Computed values

NiSr<sub>2</sub>BaO<sub>4</sub> (No. 15); vdW-DF-cx; highest spin moment of any atom 1.232 μB
nickel(II) metavanadate (No. 38), (010) surface plane, slab thickness = 8.0 Å; DFT-PBEsol; highest spin moment of any atom 1.265 μB
Fe<sub>2</sub>PdTe<sub>4</sub> (No. 12), ferromagnetic alignment; DFT-r2SCAN; highest spin moment of any atom 2.784 μB
Mg4MnSTe4 (I-4), (100) surface, 9.8 Å film; DFT-HSE06; highest spin moment of any atom 4.497 μB
MoNaF<sub>6</sub> (No. 225), (001) surface plane, slab thickness = 8.4 Å; HSE03; highest spin moment of any atom 0.592 μB
Tl4MnSnF12 (R-3m), at 8 GPa; DFT (LDA); highest spin moment of any atom 2.762 μB
MnK<sub>2</sub>Cl<sub>4</sub>Br<sub>2</sub> (No. 139), ε_[001] = +2.4%, uniaxial; N12; highest spin moment of any atom 2.763 μB; E<sub>MAE</sub> (easy axis > 0) -0.044 meV per atom; magnetocrystalline anisotropy energy density (positive for an easy axis) -0.256 MJ/m³; element-resolved orbital moment for the most magnetic element -0.002 μB; E<sub>strain</sub> 0.406 meV per atom; uniaxial stress (tension positive) 0.312 GPa
NiInLi<sub>2</sub>F<sub>8</sub> (No. 65); r2SCAN+rVV10; highest spin moment of any atom 0.916 μB
Ta<sub>4</sub>Co<sub>2</sub>PdSe<sub>12</sub>, atomically thin sheet; DFT-r2SCAN; highest spin moment of any atom 0.039 μB
Ga<sub>4</sub>Hf<sub>2</sub>Er (No. 139); MS-B86bl; highest spin moment of any atom 2.740 μB
Rh<sub>13</sub>Cr<sub>3</sub> (No. 38), P = 16 GPa; WC (remark: doubtful); highest spin moment of any atom 1.119 μB
double perovskite TiNiLa<sub>2</sub>O<sub>6</sub>; WC; highest spin moment of any atom 1.539 μB [lab value: ordered moment = 2.05 μB (for Ni, 1.5 K, neutron powder diffraction)]
manganese gallium oxide (No. 82); DFT-r2SCAN; highest spin moment of any atom 4.244 μB [lab value: MnGa2O4 (cubic, Fd-3m): ordered moment = 3.6 μB (for Mn, 4.2 K)]
strontium iron niobate (No. 14), (010) surface plane, slab thickness = 11.1 Å; GAM (remark: not the ground state); highest spin moment of any atom 3.984 μB
VInBaF<sub>6</sub> (No. 156), ferromagnetic alignment; HSE12; highest spin moment of any atom 1.539 μB
ZnS (P3m1), Ir substituting for Zn (site 5 of 8), 1 in 24; r2SCAN+rVV10 (remark: doubtful: differences from other cells or methods may come from unequal k-meshes, smearings or other settings); highest spin moment of any atom 1.536 μB
rhombohedral BiFeO3 (R3c), -1% biaxial strain in the (0001) plane; LDA+U; highest spin moment of any atom 4.091 μB [lab value: unstrained BiFeO3 (rhombohedrally distorted perovskite, R3c): ordered moment = 4.11 μB (single crystal, for Fe)]
Ag<sub>3</sub>CeSb<sub>2</sub> (No. 164); mTASK; highest spin moment of any atom 0.995 μB
TaFeLaBaO<sub>6</sub> (No. 82); DFT-HSE06 (remark: doubtful: the run may have ended in a false, metastable or unconverged electronic or spin state); highest spin moment of any atom 3.708 μB
VHfS<sub>3</sub>Te (No. 156), (0001) biaxial strain, ε = -3%; DFT-HSE06 (remark: doubtful: the k-mesh, or the interpolation on it, may be too coarse); highest spin moment of any atom 1.755 μB
FeAlCu<sub>2</sub>S<sub>4</sub> (No. 82); N12-SX; highest spin moment of any atom 3.625 μB
TaNiO<sub>4</sub> (No. 109), (110) surface plane, slab thickness = 4.6 Å; SOGGA; highest spin moment of any atom 0.742 μB
aluminium niobate (No. 3), point defect F<sub>O</sub> (site 4 of 6), substituted fraction x = 1/24; DSH (remark: doubtful: differences from other cells or methods may come from unequal k-meshes, smearings or other settings); highest spin moment of any atom 0.423 μB
potassium chromium disulfide (No. 160); LAK; highest spin moment of any atom 3.077 μB [lab value: KCrS2 (R-3m): ordered moment = 3.04 μB (for Cr, by neutron scattering)]